First-principles data

| compound | space group | system | expt. | theory | result |
|---|---|---|---|---|---|
| EuRh6Sb4 | P-6m2 | - | - | r2SCAN meta-GGA | density 10.37 g/cm³; energy above competing phases -34 meV/atom; cohesive energy 4.72 eV/atom; states at Fermi level 0.66 per eV per atom |
| rock-salt HfN | Fm-3m | +3% biaxial strain in the (001) plane | HfN (Fm-3m): plasma energy 7.3 eV (film, 295 K, Drude-Lorentz fit to published optical spectra), plasma energy 8.09 eV (film, 295 K, Drude-Lorentz fit to published optical spectra) | DFT (PBE) | density of states within about 0.2 eV of the Fermi level 0.320 states/eV per atom; mean Fermi velocity 10.25 10⁵ m/s; Drude plasma energy (mean over directions) 8.787 eV; Drude plasma energy (in the basal plane) 8.650 eV; Drude plasma energy (along c) 9.057 eV; resistivity times mean free path, ρλ (mean over directions) 6.885 10⁻¹⁶ Ω m² |